First-principles data

r2SCAN predicts that ScNbPd<sub>2</sub>Sn<sub>2</sub> (Pmn2<sub>1</sub>, No. 31) has a compression modulus of 126 GPa.
r2SCAN+rVV10 predicts that Tl₂Y₂US₆ (C2/m, monoclinic) has a volume per atom of 28.1 Å³/atom.
r2SCAN gives BaCu<sub>2</sub>SiSeS<sub>3</sub> (P1, No. 1) (at 300 K) a median mean free path of heat-carrying phonons of 6.4 nm, a median group speed of heat-conducting phonon modes of 1.8 km s⁻¹ and a κ-weighted median phonon relaxation time of 3.4 ps.
r2SCAN gives La<sub>4</sub>NiIr<sub>2</sub> (C2/m, No. 12) a compression modulus of 53 GPa.
HSE06 with spin–orbit coupling predicts that holes in CuHg<sub>2</sub>GaS<sub>4</sub> (I-4, No. 82) has a thermoelectric power (TEP) at 600 K with doping of 1e+18 per cubic centimetre of 688 uV/K, a thermoelectric power (TEP) at 600 K with doping of 1e+19 per cubic centimetre of 490 uV/K, a thermoelectric power (TEP) at 600 K with doping of 1e+20 per cubic centimetre of 295 uV/K and a thermoelectric power (TEP) at 600 K with doping of 1e+21 per cubic centimetre of 121 uV/K.
r2SCAN+rVV10 predicts that a film of hexagonal Pm(0001) on cubic iron(110) has a separation work of 3.29 J m⁻², a minimum distance across the interface d<sub>min</sub> of 2.68 Å and a contact potential difference Φ(Pm) − Φ(Fe) of -1.66 eV.
r2SCAN+rVV10 gives HfGeTe<sub>4</sub> (Cmc2<sub>1</sub>, No. 36) a Pugh ratio (K/G) of 1.40, a longitudinal speed of sound of 2.83 km s⁻¹, a S-wave velocity V<sub>S</sub> of 1.71 km s⁻¹, a v<sub>m</sub> of 1.89 km s⁻¹, a θ<sub>D</sub> of 182 K and a minimum lattice thermal conductivity of 0.36 W/(m·K).
r2SCAN predicts that Sr<sub>4</sub>CdTl<sub>3</sub> (I4/mmm, No. 139) has a strontium 4d density of states at the Fermi energy per eV per strontium atom of 0.43, a cadmium 4d density of states at the Fermi energy per eV per cadmium atom of 0.008, a thallium 6s density of states at the Fermi energy per eV per thallium atom of 0.043 and a thallium 6p density of states at the Fermi energy per eV per thallium atom of 0.76.
r2SCAN predicts that ScSi<sub>2</sub> (I4<sub>1</sub>/amd, No. 141) has a volume per atom of 16.9 Å³/atom. In the lab, ScSi2 (P6/mmm) shows a volume of 14.97 Å³/atom (diffraction).
HSE06 predicts that Hg substituting for Zn in HZnOF (Pnma) (1 in 8) has a calculated widest band gap in the vicinity of the Fermi level of 3.803 eV and a calculated occupied-unoccupied gap of 3.803 eV. Experiment gives undoped HZnOF (Pna21) an optical gap of 3.6 eV (298 K, direct transition assumed, UV-Vis Tauc plot).
r2SCAN+rVV10 with HSE06 band edges predicts that tetragonal bismuth oxychloride (001) grown on tetragonal gold(I) iodide (001) has a valence band offset ΔE<sub>v</sub> (positive if lower in AuI) of -3.08 eV and a conduction band offset ΔE<sub>c</sub> (positive if lower in AuI) of -1.82 eV.
r2SCAN predicts that FeCu2 (I4/mmm) has a reflectance at 450 nm of 46 %, a reflectance at 550 nm of 52 %, a reflectance at 633 nm of 55 % and a reflectance at 650 nm of 57 %.
r2SCAN predicts that Mg<sub>2</sub>Pt<sub>3</sub>Sb (R-3m, No. 166) has a density of states at the Fermi level with spin-orbit coupling of 0.40 per eV per atom.
r2SCAN with spin–orbit coupling predicts that holes in spinel AgIn<sub>5</sub>S<sub>8</sub> (remark: The undoped crystal's own electrons and holes change the coefficient by 10 μV/K or more up to 10¹⁹ per cm³ at 600 K and up to 10²⁰ at 900 K, and the second set's often at heavier doping and lower temperature too. Those values, of which some even have their sign reversed, hang on the gap, and on giving electrons and holes the same relaxation time. r2SCAN usually makes a gap too narrow. HSE06 gives these bands a gap of 0.95 eV) has a thermoelectric power (TEP) at 900 K with doping of 1e+18 per cubic centimetre of -169 uV/K, a thermoelectric power (TEP) at 900 K with doping of 1e+19 per cubic centimetre of -114 uV/K, a thermoelectric power (TEP) at 900 K with doping of 1e+20 per cubic centimetre of 340 uV/K and a thermoelectric power (TEP) at 900 K with doping of 1e+21 per cubic centimetre of 219 uV/K.
PBEsol gives V<sub>4</sub>Cr<sub>5</sub> (I4/mmm, No. 139) a ΔH<sub>f</sub> of -0.06 eV per atom.
r2SCAN+rVV10 predicts that paralaurionite (Pb(OH)Cl) has a 11 component of the elastic stiffness tensor in Voigt notation of 76.5 GPa, a 12 component of the elastic stiffness tensor in Voigt notation of 33.8 GPa, a 13 component of the elastic stiffness tensor in Voigt notation of 25.0 GPa, a 22 component of the elastic stiffness tensor in Voigt notation of 63.6 GPa, a 23 component of the elastic stiffness tensor in Voigt notation of 26.8 GPa and a 33 component of the elastic stiffness tensor in Voigt notation of 46.9 GPa.